Computed values

At the rVV10 level, double perovskite Cs2NaFeCl6 (Fm-3m) shows a Fe spin moment of 3.83 μ_B. As measured, Cs2NaFeCl6 (Fm-3m) has an ordered moment of 3.4 μB (for Fe, 1.5 K, neutron powder diffraction).